First-principles data

crystal & symmetry & case & method & volume [Å³/atom] & observed \\
\hline
Nb$_{1-x}$V$_{x}$ (x = 0.5) & Im$\bar{3}$m & random-alloy phase & r²SCAN & 15.7 & - \\
Fe$_{14}$O$_{19}$(OH)$_{4}$·2H$_{2}$O & C2 & - & r²SCAN+U+rVV10 & 9.8 & - \\
WTe2 & R-3m & - & r²SCAN+rVV10 & 26.1 & - \\
Zn$_{5}$Se$_{4}$Te & I$\bar{4}$m2 & biaxially strained by -1% in the (100) plane & HSEsol & 23.1 & - \\
Ag & - & - & LAK & 19.3 & volume 16.87 Å³/atom (diffraction) \\
Sn$_{3}$Ti$_{2}$ & P4/m & - & GGA-PBEsol & 20.1 & - \\
Pb$_{3}$Si$_{13}$ & R3m & under an applied pressure of 6 GPa & CHGNet 0.3.0 (machine-learned potential) & 21.5 & - \\
Sc3MgRu2 & P4/mmm & - & r²SCAN & 18.9 & - \\
Tl$_{6}$PtSe$_{2}$ & R$\bar{3}$ & - & r²SCAN+rVV10 & 29.1 & - \\
YAgZnAl2 & I4mm & - & PET-MAD-S 1.6 (machine-learned potential) & 19.1 & - \\
Mg$_{2}$Sr$_{2}$P$_{3}$ & C2/m & - & r²SCAN & 24.1 & - \\
Sr$_{2}$KSbCl$_{8}$ & P2/m & - & r²SCAN+rVV10 & 31.2 & - \\
ZnAgPd$_{2}$ & Fm$\bar{3}$m & under an applied pressure of 12 GPa & HISS & 14.2 & - \\
LaLuO3 & P2/m & 1 + 1 superlattice & r²SCAN & 14.7 & - \\
HfCaLi$_{2}$Cl$_{8}$ & P$\bar{1}$ & - & r²SCAN+rVV10 & 24.8 & - \\
RuSc$_{6}$As$_{2}$ & P$\bar{6}$2m & - & r²SCAN & 20.1 & - \\
TiCuAgS$_{3}$ & P2$_{1}$/m & - & r²SCAN & 18.3 & - \\
Zn$_{7}$V$_{6}$ & R$\bar{3}$m & - & r²SCAN & 13.7 & - \\
Hg3ZnSe4 & R3m & - & MACE-MPA-0 (machine-learned potential) & 29.1 & - \\
K$_{8}$P$_{2}$S & Immm & - & r²SCAN+rVV10 & 31.3 & - \\
Y$_{2}$MgSe$_{4}$ & C2 & - & PET-MAD-S 1.6+D3(BJ) (machine-learned potential) & 32.0 & - \\
Na$_{3}$HBrCl & P2$_{1}$/m & - & r²SCAN+rVV10 & 24.1 & - \\
orthorhombic Sb$_{2}$Se$_{3}$ & - & biaxially strained by -1% in the (100) plane & r²SCAN+D3(BJ) & 27.4 & unstrained Sb2Se3 (Pnma): volume 27.09 Å³/atom (diffraction) \\
CdI$_{2}$ & R$\bar{3}$m & - & optB88-vdW & 37.6 & CdI2 (P3m1): volume 35.47 Å³/atom (diffraction) \\